Calculations on Ge5SnS5Te (No. 156) (-1.2% isotropic strain within the (0001) plane) with rVV10 yield a lowest optical phonon at the zone centre (negative if imaginary) of 21.25 cm⁻¹.
Calculations on CaCdAl8O14 (No. 5) with DFT-PBEsol yield a lowest optical phonon at the zone centre (negative if imaginary) of 60.72 cm⁻¹, a mean electronic relative permittivity of 2.983 and a long-wavelength refractive index (mean over directions) of 1.727.
Calculations on ordered In0.5Al0.5P (No. 160) with DFT-r2SCAN yield a lowest optical phonon at the zone centre (negative if imaginary) of 49.19 cm⁻¹.
With DFT-PBEsol, we obtain for zinc orthogermanate (Zn2GeO4) (No. 74) a lowest optical phonon at the zone centre (negative if imaginary) of 90.29 cm⁻¹.
Calculations on SrRh2B2N (I4/mmm) (at 2.5 GPa) with SevenNet-l3i5 (machine-learned potential) yield a lowest optical phonon at the zone centre (negative if imaginary) of 110.2 cm⁻¹.
Calculations on CdCuOS (No. 129) (+0.75% isotropic strain within the (100) plane) with DFT-r2SCAN yield a lowest optical phonon at the zone centre (negative if imaginary) of 24.40 cm⁻¹.
Calculations on BeAl2Te3Se (P1) (-3% uniaxial strain along [100]) with DFT-PBEsol yield a lowest optical phonon at the zone centre (negative if imaginary) of 71.10 cm⁻¹, a mean electronic relative permittivity of 8.082 and a long-wavelength refractive index (mean over directions) of 2.843.
Calculations on TiSi3C4 (Pmm2) (+1% biaxial strain in the (001) plane, other dimensions held) with DFT-r2SCAN yield a lowest optical phonon at the zone centre (negative if imaginary) of 208.2 cm⁻¹, a mean electronic relative permittivity of 9.214 and a long-wavelength refractive index (mean over directions) of 3.035.
Calculations on NbRuO4 (No. 65) with DFT-PBEsol yield a lowest optical phonon at the zone centre (negative if imaginary) of -185.9 cm⁻¹.
With DFT-PBEsol, we obtain for Sc3Ir2Sn3 (No. 189) a lowest optical phonon at the zone centre (negative if imaginary) of 84.77 cm⁻¹, a resistivity from phonons at 300 K (in the basal plane) of 29.66 μΩ cm, a resistivity from phonons at 300 K (along c) of 12.77 μΩ cm, an electron-phonon coupling constant λ of 0.254 and an electrons' mean free path at 300 K of 10.78 nm.
With DFT-r2SCAN, we obtain for ordered Mg0.25Zn0.75GeAs2 (No. 1) a lowest optical phonon at the zone centre (negative if imaginary) of 56.03 cm⁻¹.
With DFT-PBEsol, we obtain for TaRh7 (No. 225) a lowest optical phonon at the zone centre (negative if imaginary) of 102.2 cm⁻¹, an electron-phonon coupling constant λ of 0.494 and an electrons' mean free path at 300 K of 6.097 nm.
With DFT-HSE06, we obtain for RbHgScF6 (P312) a lowest optical phonon at the zone centre (negative if imaginary) of 52.84 cm⁻¹.
With PET-OMAD-S (machine-learned potential), we obtain for Ba2Y2O5 (No. 12) a lowest optical phonon at the zone centre (negative if imaginary) of 87.10 cm⁻¹, a mean lattice thermal conductivity at 300 K of 4.302 W/(m K) and a mean lattice thermal conductivity at 300 K with a single isotope of each element of 4.309 W/(m K).
Calculations on β-trigermanium tetranitride (P = 15 GPa) with DFT-r2SCAN yield a lowest optical phonon at the zone centre (negative if imaginary) of 101.1 cm⁻¹, a mean electronic relative permittivity of 4.571, a long-wavelength refractive index (mean over directions) of 2.138 and a birefringence (extraordinary less ordinary index) of 0.034. Experiment gives Ge3N4 (Fd-3m) at ambient pressure a refractive index of 2.4 (Brillouin scattering combined with laser ultrasonics).
Calculations on Cs3TaS2Se2 (Fmm2) with DFT-r2SCAN yield a lowest optical phonon at the zone centre (negative if imaginary) of 34.75 cm⁻¹, a mean electronic relative permittivity of 3.469 and a long-wavelength refractive index (mean over directions) of 1.862.
Calculations on HfV2SiC4 (No. 156) (at the lattice parameters of HfCr2SiC4) with DFT-HSE06 yield a lowest optical phonon at the zone centre (negative if imaginary) of 89.33 cm⁻¹.
Calculations on GaB3N3P (R3m) with DFT-PBEsol yield a lowest optical phonon at the zone centre (negative if imaginary) of 132.6 cm⁻¹.
With DFT-PBEsol, we obtain for CoRh4Ti5 (No. 123) a lowest optical phonon at the zone centre (negative if imaginary) of 54.22 cm⁻¹.
With DFT-PBEsol, we obtain for Na2LaYS4 (No. 119) a lowest optical phonon at the zone centre (negative if imaginary) of 81.39 cm⁻¹.
With SevenNet-0+D3(BJ) (machine-learned potential), we obtain for ZnSc2ZrN4 (No. 82) a lowest optical phonon at the zone centre (negative if imaginary) of 155.2 cm⁻¹.
Calculations on Y2AlN3 (No. 71) with DFT-PBEsol yield a lowest optical phonon at the zone centre (negative if imaginary) of -281.6 cm⁻¹.
Calculations on La2CoSn (No. 160) (-0.8% isotropic strain within the (11-20) plane) with DFT-r2SCAN yield a lowest optical phonon at the zone centre (negative if imaginary) of 80.24 cm⁻¹.
With DFT-r2SCAN, we obtain for W2MoSnC4 (No. 156) a lowest optical phonon at the zone centre (negative if imaginary) of 61.99 cm⁻¹.